First-principles data

Crystal; Symmetry; System; Functional; Remark; Maximum zone-center phonon frequency (no LO-TO splitting) [cm^-1]; measured
Sc5Al3N8; P4mm; -; PBEsol; without LO-TO splitting; 769; -
Ba2LuBiO6; C2/m; -; PBEsol; without LO-TO splitting; 663; -
thortveitite-type indium germanate; -; -; PBEsol; without LO-TO splitting; 979; -
Ca3SSe2; Immm; -; PET-OMat-S (machine-learned potential); without LO-TO splitting; 218; -
Ba2FeScO6; Fm-3m; -; r²SCAN+U; without LO-TO splitting; 670; -
Co2NiAl; P4/mmm; -1% uniaxial strain along [110]; PBEsol; without LO-TO splitting; 368; -
Ti2HfSb; P4/mmm; -; LDA; without LO-TO splitting; 228; -
BaAuIn3; I4mm; -; r²SCAN; without LO-TO splitting; 145; -
SrMg2Au; Cmcm; -; HSE06; without LO-TO splitting; 229; -
ScZrGa4; F-43m; -; LDA; without LO-TO splitting; 313; -
In3GaPSb3; Pm; -; PET-OMat-S (machine-learned potential); without LO-TO splitting; 266; -
Cr2Rh3; I4/mmm; -; MACE-MPA-0 (machine-learned potential); without LO-TO splitting; 248; -
ZnBi2O4; C2/m; -; PBEsol; without LO-TO splitting; 603; -
CuAu; P6/mmm; -; PBEsol; without LO-TO splitting; 252; -
Pd4Ag2MgZn; P4/mmm; -; HSE06; without LO-TO splitting; 292; -
Ba2Pd3P3; Immm; -; PET-OMat-S (machine-learned potential); without LO-TO splitting; 302; -
TiNbO4; C2/m; -; SevenNet-0 (machine-learned potential); without LO-TO splitting; 700; -
RbMgN3O6; R3; on the lattice of CsMgN3O6; r²SCAN; without LO-TO splitting; 1415; -
2H-tantalum disulfide; -; -3% (0001) biaxial strain; r²SCAN+D3(BJ); without LO-TO splitting; 414; unstrained TaS2 (2H, P63/mmc): highest zone-centre phonon = 404 cm⁻¹ (single crystal, 300 K, Raman spectroscopy)
Ta3MoCo2; Fmm2; -; EAM (force field); without LO-TO splitting; 316; -
Ca4GeAs; P4/mmm; -; PET-OMat-S (machine-learned potential); without LO-TO splitting; 201; -
MgZr3; I4/mmm; +1.5% biaxial strain in the (001) plane, other dimensions held; HSE06; without LO-TO splitting; 251; -
NaS2; I-42d; -; r²SCAN; without LO-TO splitting; 472; highest zone-centre phonon = 482 cm⁻¹ (powder, Raman)
AuPd2In; P4/mmm; -; LDA; without LO-TO splitting; 201; -
Cu2AuPSe4; I-42m; -; r²SCAN; "has imaginary modes; without LO-TO splitting"; 354; -
rock salt scandium monoselenide; -; -; r²SCAN; without LO-TO splitting; 237; -
Cs2Li4BiSb; Pmm2; -; HSE06; without LO-TO splitting; 390; -
Ba5Ru2O10; P63/mmc; -; PBEsol+U; "has imaginary modes; without LO-TO splitting"; 728; -
Fe2CoPd2Ni; P4mm; -; PBEsol; without LO-TO splitting; 262; -
Sn6H12N3OP; R3m; -; MACE-MPA-0+D3(BJ) (machine-learned potential); without LO-TO splitting; 1862; -
CdSiF6; Fm-3m; P = 16 GPa; PBEsol; "doubtful: two programs disagree under PBEsol; without LO-TO splitting"; 836; -
LiInO2; I41/amd; -; r²SCAN; without LO-TO splitting; 562; -